DFT results

| compound | symmetry | case | functional | remark | result | experiment |
|---|---|---|---|---|---|---|
| fischesserite Ag3AuSe2 | - | - | r2SCAN+rVV10 | - | static relative permittivity 21 | - |
| tetragonal calcium acetylide | - | P = 10 GPa | PET-OMAD-S+D3(BJ) (machine-learned potential) | - | average volume per atom 13 A^3/atom | CaC2 (P-1) at ambient pressure: volume 16.32 Å³/atom (diffraction) |
| beta-tin | No. 141 | biaxially strained by +2.4% in the (001) plane, cell otherwise fixed | DFT (PBEsol) | - | nearest-neighbor distance averaged over all atoms 3.083 Å; minimum distance from Sn to its nearest neighbors 3.083 Å; maximum distance from Sn to its first-shell neighbors 3.176 Å | - |
| orthorhombic strontium hafnate | No. 62 | - | r2SCAN meta-GGA | - | volumetric mass density 7.64 g/cm³; formation energy with respect to competing phases -49 meV per atom; cohesive energy (E_coh) 6.99 eV per atom | density 7.6 g/cm³ (orthorhombic perovskite) |
| vanadium dioxide(R) | - | (001) face, slab thickness = 5.6 Å | vdW-DF | - | electronic DOS in a window of about ±0.2 eV centered on the Fermi energy 0.506 states/eV per atom; spin polarization ratio near the Fermi energy 99.96 %; maximum spin magnetic moment on a single atom 1.154 μ_B | - |
| AsTiZr | No. 139 | - | r2SCAN with the coupling to phonons | - | γ (r2SCAN) 3.72 mJ/(mol K²) | - |
| La2NiIr | Fm-3m | (110) surface, no spin | r2SCAN meta-GGA | - | work function φ 2.6 eV | - |
| B2TaV | No. 187 | - | DFT (PBEsol) | - | softest optical mode frequency at q = 0 (negative if unstable) 214.9 cm⁻¹; phonon contribution to the basal-plane electrical resistivity at 300 K 35.11 μΩ-cm; phonon-limited resistivity along the c axis at 300 K 12.54 μΩ-cm; electron-phonon mass enhancement parameter λ 0.188; conduction-electron mean free path at 300 K 22.77 nm | - |
| MoNbNiW | No. 216 | - | r2SCAN meta-GGA | - | K_0 241 GPa | - |
| CMoZr2 | No. 194 | - | DFT (PBEsol) | - | softest optical mode frequency at q = 0 (negative if unstable) -68.37 cm⁻¹ | - |
| MnCoRhSb | F-43m | - | r2SCAN meta-GGA | - | shear modulus of elasticity 71 GPa; elastic modulus 187 GPa | - |
| H6LaNaRh | No. 47 | - | DFT (PBEsol) | - | formation enthalpy -0.5 eV per atom | - |
| CuLa2O6Sc | No. 14 | - | r2SCAN meta-GGA | - | site magnetic moment (max.) 1.03 μ_B; saturation magnetisation μ_0M_s 0.00 T; lowest energy among non-FM spin configurations, referenced to FM -18 meV per magnetic atom | - |
| Cu | Fm-3m | at 8 GPa | DFT (PBEsol) | - | electronic DOS in a window of about ±0.2 eV centered on the Fermi energy 0.291 states/eV per atom; average v_F 11.00 10⁵ m/s; direction-averaged Drude plasma frequency 9.264 eV; directionally averaged resistivity–mean free path product 6.337 10⁻¹⁶ Ω m² | Cu (Fm-3m) at ambient pressure: plasma energy 9.3 eV (optical constants) |
| tantalum diselenide | - | isolated sheet, bilayer, 180° twist, Se on top of Ta | MS2 | - | electronic DOS in a window of about ±0.2 eV centered on the Fermi energy 0.790 states/eV per atom | - |
| γ-cuprous bromide | No. 216 | - | DFT (PBE) | - | calculated E_g^dir 0.43 eV | band gap 2.94 eV (cubic, 293 K) |
| zinc-blende CdSe | F-43m | -0.5% biaxial strain in the (001) plane | DFT (PBEsol) | - | directional harmonic mean hole mass ⟨1/m_h*⟩⁻¹ 0.131 m_0; G_VRH 15.27 GPa; VRH Young's modulus 41.71 GPa; E_strained − E_unstrained 0.232 meV per atom; average of the two in-plane principal stresses (tension taken as positive) -0.233 GPa | CdSe (F-43m): Young's modulus 53 GPa (film, on GaSb (211)B substrate, nanoindentation); unstrained CdSe (P63mc): hole mass 0.6 m_e, shear modulus 15.3 GPa |
| titania | No. 152 | -1.5% uniaxial deformation along [0001] | GFN1-xTB (tight binding) | - | E_strained − E_unstrained 0.530 meV per atom; stress along the uniaxial loading direction (positive for tension) -0.639 GPa | - |
| full-Heusler Pd2SnY | - | - | DFT (PBEsol) | - | average volume per atom 19 A^3/atom | volume 18.96 Å³/atom (diffraction) |
| Ag(100)\|MgO\|NiO\|NiO at +1% strain | - | - | PBE+U | - | E_vac − E_F 3.53 eV; ΔE_ordering 60.6 meV; film stress–thickness product 0.773 N/m; work of separation 0.380 J/m^2 | - |
| Nb3Se4 | No. 176 | - | r2SCAN meta-GGA | - | magnetic moment per atom 0.0 Bohr magnetons per atom | - |
| Sc3MoC4 | Immm | - | r2SCAN meta-GGA | - | volumetric mass density 4.85 g/cm³; cohesive energy (E_coh) 6.51 eV per atom; density of states at the Fermi energy 0.36 per eV per atom | - |
| AlCsF6Zn | No. 74 | - | r2SCAN meta-GGA | - | high-frequency dielectric constant ε_∞ 2.16; lowest zone-center optical phonon frequency 52 cm⁻¹; maximum phonon frequency ω_max at Γ (with NAC) 688 cm⁻¹ | - |
| TaNb | Pm-3m | - | PET-OMat-S (machine-learned potential) | without LO-TO splitting | highest Γ-point phonon frequency 191 cm⁻¹ | - |
| RbN3 | P4/mmm | - | r2SCAN meta-GGA | - | average volume per atom 19 A^3/atom | - |
| Ce3NiSb6 | No. 12 | - | r2SCAN meta-GGA | - | site magnetic moment (max.) 0.89 μ_B; saturation magnetisation μ_0M_s 0.03 T; Fermi-level spin polarization magnitude 20 % | - |
| tantalum(IV) sulfide | - | isolated sheet | DFT-LDA | - | electronic DOS in a window of about ±0.2 eV centered on the Fermi energy 0.754 states/eV per atom | - |
| Cs2ZnGeS4 | C2 | - | DD-RSH-CAM with spin-orbit coupling | - | calculated smallest vertical gap relative to the band gap E_g, both from DD-RSH-CAM 0.02 eV | - |
| lithium metagermanate | No. 9 | - | r2SCAN meta-GGA | - | hydrostatic charge constant (d_h) 3.5 pC/N; maximum shear piezoelectric coefficient 22.0 pC/N; maximum thickness-shear electromechanical coupling coefficient k² 15.7 % | - |
| alpha-magnesium metal | - | - | DFT (PBE) | - | electronic DOS in a window of about ±0.2 eV centered on the Fermi energy 0.382 states/eV per atom; average v_F 9.969 10⁵ m/s; direction-averaged Drude plasma frequency 7.750 eV; intraband plasma energy for polarisation parallel to the basal plane 7.537 eV; free-carrier plasma energy in the c direction 8.159 eV; directionally averaged resistivity–mean free path product 9.437 10⁻¹⁶ Ω m² | - |
| Lu5NaO12Ti2 | No. 2 | - | r2SCANh | - | calculated band gap 4.6 eV | - |
| Al2As2Sr | No. 166 | - | r2SCAN+rVV10 | - | volumetric mass density 3.94 g/cm³; formation energy with respect to competing phases 47 meV per atom; cohesive energy (E_coh) 3.93 eV per atom | - |